Calculations on Sn at the Bi position in BiB₂O₄F (P3₂, No. 145) with DFT-HSE06 yield a transition level (1−/1+) above E_v of 2.76 eV and a transition level (1−/1+) below E_c of 3.19 eV.
Calculations on La₂Au₆Si (P-3m1, No. 164) with HISS yield a theoretical energy band gap of 0.0 eV.
Calculations on Ho at the Ba position in Ba₇Zr(BO₃)₆ (R-3, No. 148) (Wyckoff site 3a, x = 0, y = 0, z = 0) with r²SCAN with HSE06 band edges (remark: further charges may be stable; 4f levels left out) yield a donor level (0/1+) above E_v of 4.47 eV and a donor ionization energy (0/1+) of 1.27 eV.
Calculations on Mg₂W₃O₈ (P6₃mc, No. 186) (temperature: 300) with DFT-r2SCAN yield a phonon thermal conductivity κ_ph in the direction where it is highest, from the Boltzmann equation with r2SCAN at 300 K of 24.13 W/m·K, a lattice contribution to the thermal conductivity at 300 K (directional average, single isotope per element, r2SCAN + BTE) of 20.14 W/m·K, a four-phonon (4ph) share of scattering among the phonons responsible for heat transport at 300 K from the Peierls–Boltzmann equation in r2SCAN of 1.9 %, a κ-weighted median phonon MFP (r2SCAN, BTE, 300 K) of 102.3 nm, an a-axis lattice thermal conductivity at 300 K (r2SCAN, phonon BTE) of 24.13 W/m·K and a phonon thermal conductivity along b at 300 K from r²SCAN Boltzmann transport calculations of 24.13 W/m·K.
With r²SCAN+SOC, we obtain for n-type conduction in Cs₂U₂O₇ (C2/m, No. 12) (remark: The undoped crystal's own electrons and holes change the coefficient by 10 μV/K or more up to 10¹⁸ per cm³ at 900 K, and the second set's often at heavier doping and lower temperature too. Those values hang on the gap, and on giving electrons and holes the same relaxation time. r2SCAN usually makes a gap too narrow. HSE06 gives these bands a gap of 2.96 eV) a Seebeck coefficient at 300 K and a carrier concentration of 1e+18 cm⁻³ of -650 μV K⁻¹, a Seebeck coefficient at 300 K and a carrier concentration of 1e+19 cm⁻³ of -452 μV K⁻¹, a Seebeck coefficient at 300 K and a carrier concentration of 1e+20 cm⁻³ of -254 μV K⁻¹ and a Seebeck coefficient at 300 K and a carrier concentration of 1e+21 cm⁻³ of -64 μV K⁻¹.
With DFT-PBEsol, we obtain for CoPd₂ (I4/mmm, No. 139) an elastic modulus C12 of 95.75 GPa, an elastic modulus C13 of 171.5 GPa, an elastic modulus C33 of 281.8 GPa, an elastic modulus C44 of 118.5 GPa, a maximum spin magnetic moment on a single atom of 2.045 μB and a Hill-averaged Poisson ratio of 0.309.
With a learned potential, we obtain for Si₀.₅₃Mg₀.₄₇O₁.₅₃ glass a density (d) of 2.586 g/cm3, a total atom concentration of 77.568 atoms/nm³ and a cation coordination number (average) of 4.363.
Calculations on NbIrSi (F-43m, No. 216) (using the NbIrGe cell parameters) with DFT-PBEsol yield a bulk modulus B_0 of 189 GPa.
Calculations on a sheet of NbMo4SSe9 (Cm) (1 layer) with r²SCAN+D3(BJ) yield a cleaving energy of 0.5 J/m².
Calculations on Si5C (P3m1) with DFT-r2SCAN (remark: without LO-TO splitting) yield a highest Γ-point phonon frequency of 736 cm^-1.
With r²SCAN shifted to the HSE06 gap, we obtain for Na₃Np₃GeS₈ (R-3m, No. 166) a theoretical absorption onset relative to the band gap of 0.18 eV, a direct absorption onset at α = 10 μm⁻¹ of 1.09 eV, an absorption coefficient at 589 nm from direct transitions of 7.3 per μm and a theoretical maximum power conversion efficiency of a 0.5 μm thick solar cell from direct absorption of 22.9 %.
Calculations on CeTiF₇ (P2₁, No. 4) with r²SCAN+U yield a cell volume per atom of 16 A^3/atom.
With DFT-r2SCAN, we obtain for La₄Ga₂Si₅ (P2/m, No. 10) an electric field gradient V_zz at Ga of 1.80 ×10²¹ V/m², a (V_xx − V_yy)/V_zz at the Ga site of 0.07, an absolute value of the nuclear quadrupole coupling constant of gallium of 7.43 MHz and a highest NQR transition frequency for Ga of 3.72 MHz.
With r²SCAN+rVV10, quasi-harmonic to first order, we obtain for Cs4V2O7 (C2/m) a thermal pressure coefficient αK_T at 300 K calculated with r²SCAN of 2.71 MPa/K, an average Grüneisen parameter at 300 K from dispersion-corrected r2SCAN of 1.715 and a r²SCAN orientation-averaged coefficient of linear thermal expansion at 300 K of 28.0 10⁻⁶/K.
With r²SCAN+rVV10, we obtain for SrPtBr₄ (I-4m2, No. 119) a cell volume per atom of 32 A^3/atom.
With DFT-r2SCAN, we obtain for Na₂Ba₁₂Ni₇O₂₇ (P321, No. 150) a crystal density of 6.10 g/cm3, a ΔE vs. competing phases of 10 meV atom⁻¹, a cohesive energy of the solid of 4.91 eV per atom and an electronic density of states at the Fermi level N(E_F) of 0.36 per eV per atom.
With r²SCAN+U, we obtain for Co₂(PO₄)Cl (C2/c, No. 15) a bulk modulus B_0 of 102 GPa.
Calculations on PbSn₂I₆ (P-31m, No. 162) with DFT-HSE06 yield a net magnetization of 0.0 μ_B/atom.
With DFT-r2SCAN, we obtain for Sr₂Zr₇O₁₆ (R-3, No. 148) an avg. Bader charge (Sr) of 1.62 e, an avg. Bader charge (Zr) of 2.68 e and an avg. Bader charge (O) of -1.37 e.
Calculations on ZrNiIrSn (F-43m, No. 216) with DFT-r2SCAN yield a reflection dip wavelength λ_dip of 480 nm and a reflectivity at the dip of 40 %.
Calculations on In₃BN₄ (P-43m, No. 215) with GFN1-xTB (tight binding) yield a Hill shear modulus of 42.85 GPa, an isotropic Young's modulus in the Voigt–Reuss–Hill (VRH) scheme of 113.5 GPa, an elastic modulus C11 of 155.5 GPa, an elastic modulus C12 of 84.05 GPa, an elastic modulus C44 of 48.41 GPa and a Hill-averaged Poisson ratio of 0.325.
Calculations on Ga on the Se site in chalcopyrite AgGaSe₂ (in the growth regime where the defect forms most readily) with r²SCAN+rVV10 with HSE06 band edges (remark: further charges may be stable) yield a formation energy in the +3 charge state with the Fermi level at the valence band maximum of 2.01 eV, a formation energy in the +2 charge state with the Fermi level at the valence band maximum of 2.52 eV, a formation energy in the +1 charge state with the Fermi level at the valence band maximum of 2.04 eV, a formation energy in the 0 charge state with the Fermi level at the valence band maximum of 2.79 eV, a formation energy in the -1 charge state with the Fermi level at the valence band maximum of 3.85 eV and a formation energy in the -2 charge state with the Fermi level at the valence band maximum of 6.22 eV.
Calculations on RuIrF₆ (R-3, No. 148) with DFT-r2SCAN yield an effective density of states in the valence band at 300 K of 1.6e+21 per cm³, a valence-band separation E_v1 − E_v2 within the VBM spin channel of 0.00 eV and a magnitude of the VBM offset between spin channels of 0.25 eV.
Calculations on BaCaCdP₂ (Cmc2₁, No. 36) with SG4 yield an electron effective mass m* of 0.35 m_0.
With DFT (LDA), we obtain for CuSiO₃ (Pmma, No. 51) ((001) in-plane biaxial strain of -1%) (remark: not the ground state) a net magnetization of 0.2 μ_B/atom.
With r²SCAN+rVV10, we obtain for the (1 1 0) face of ordered Hg₀.₅Cd₀.₅Te (Pmn2₁, No. 31) (top layer HgCdTe₂, then HgCdTe₂) a directionally averaged tensile surface stress of 0.2 N/m.
Calculations on La₄TiO₄Se₄ (C2/m, No. 12) with DFT-r2SCAN yield an electron effective mass m_e* along the b direction of 0.29 m_0 and a m_e* (8° from a*) of 9.6 m_0.
With r²SCAN+SOC, we obtain for Rb₂BaCd₂Se₄ (C2/m, No. 12) a spin-splitting energy ΔE (VB) of 0.00 meV, a spin-splitting parameter α of the valence band of 0.00 eV Å, a SOC-induced conduction-band spin splitting of 0.00 meV and a CB spin-splitting coefficient α of 0.00 eV Å.
Calculations on CdI2-type MnI₂ with r²SCAN+U+rVV10 yield a theoretical E_g (direct) of 3.05 eV and a theoretical E_g^SOC of 2.50 eV. As measured, MnI2 (P-3m1) has a band gap of 4.4 eV (film, 1 layer, scanning tunnelling microscopy and spectroscopy).
Calculations on Mg₃La deposited on SiGe(100) with DFT-r2SCAN yield an interface energy per unit area of -0.35 J/m².
Calculations on Ba₅In₂Bi (I4/mcm, No. 140) with DFT-r2SCAN yield a net spin moment μ_S from a spin-orbit calculation of 2.32 μB per formula unit.
Calculations on CaSn₂O₃ (Pnma, No. 62) (calculated at 600 K) with r²SCAN+rVV10 yield a phonon thermal conductivity of 2.9 W/m·K, a κ_L (isotopically pure) of 2.9 W/m·K, a phonon thermal conductivity for a grain size of 100 nm of 2.1 W/m·K, a phonon thermal diffusivity D_ph of 1.3 mm²/s, a C_V per unit volume of 2.21 MJ/(m³ K) and a heat-capacity-weighted anharmonic phonon linewidth as a percentage of frequency of 5.1.